Simulation summary

r2SCAN meta-GGA run on Ir₇OsCoRe in P4/nmm finished: net spin moment = 0.3 μB/atom
r2SCAN+rVV10 run on WPo₃O₉ in P6₃ finished: lowest optical phonon frequency at Γ = 35 cm^-1, ω_max(Γ) with LO–TO splitting = 800 cm^-1, minimum eigenvalue of the static dielectric tensor = 50.44
r2SCAN meta-GGA run on HfFe₂Ge in Fm3̄m finished: calculated min. direct gap = 0.55 eV
DFT (PBEsol) run on RuMoNbTi in F4̄3m finished: wavenumber of the lowest-lying optical phonon at the Brillouin zone centre (negative if imaginary) = 201.3 cm^-1, electron-phonon coupling strength λ = 0.508, electron mean free path (EMFP) at 300 K = 6.077 nm
r2SCAN+D4 run on POF3 in Pnma finished: formation enthalpy = -2.6 eV/atom
the Bethe-Salpeter equation (on r2SCAN's bands) run on K₂S₃ (potassium trisulfide) in Cmc2₁ finished: BSE-calculated electron–hole binding energy of the lowest-lying spin-singlet exciton = 0.850 eV, energy of the first bright exciton relative to the lowest singlet exciton = 717 meV, splitting between the lowest singlet and the first non-dark singlet = 0.000 meV, exciton singlet–triplet splitting = 446.2 meV
DFT (PBEsol) run on (111)-oriented fluorite-type In₂Au surface, film thickness 11.3 Å finished: D(E) averaged from about 0.2 eV below to about 0.2 eV above EF = 0.483 states/eV per atom
DFT (PBEsol) run on cubic perovskite lithium barium fluoride, +1% uniaxial deformation along [001] finished: wavenumber of the lowest-lying optical phonon at the Brillouin zone centre (negative if imaginary) = 121.7 cm^-1, mean κ_lat (T = 300 K) = 2.613 W m⁻¹ K⁻¹, basal-plane (⊥ c) lattice thermal conductivity at T = 300 K = 2.647 W m⁻¹ K⁻¹, lattice thermal conductivity in the c direction at 300 K = 2.547 W m⁻¹ K⁻¹, isotopically pure lattice thermal conductivity κ_pure at 300 K, averaged over x, y and z = 2.623 W m⁻¹ K⁻¹
HSEsol run on BaTe in Pm-3m finished: calculated bandgap energy = 1.3 eV
r2SCAN meta-GGA run on AlB2-type TiB2 in P6/mmm finished: volume = 9 Å^3/atom; vs experiment: volume = 8.59 Å³/atom (diffraction)
DFT (PBEsol) run on defect chalcopyrite Al₂HgS₄ finished: bulk elastic modulus = 41 GPa
r2SCAN meta-GGA run on YSiB₃O₈ in P2₁2₁2₁ finished: volume = 9 Å^3/atom
AM05 run on B3N2P in I-4m2 (remark: doubtful) finished: directionally averaged hole effective mass (harmonic mean) = 0.268 m_e
r2SCAN+rVV10 run on Tl₂O (thallous oxide) in P4₂/nmc finished: net spin moment = 0.0 μB/atom
HSE06+D3 run on SnGeI₄ in P2/m finished: net spin moment = 0.0 μB/atom
rev-vdW-DF2 run on PbTlF₃ in R3c finished: volume = 20 Å^3/atom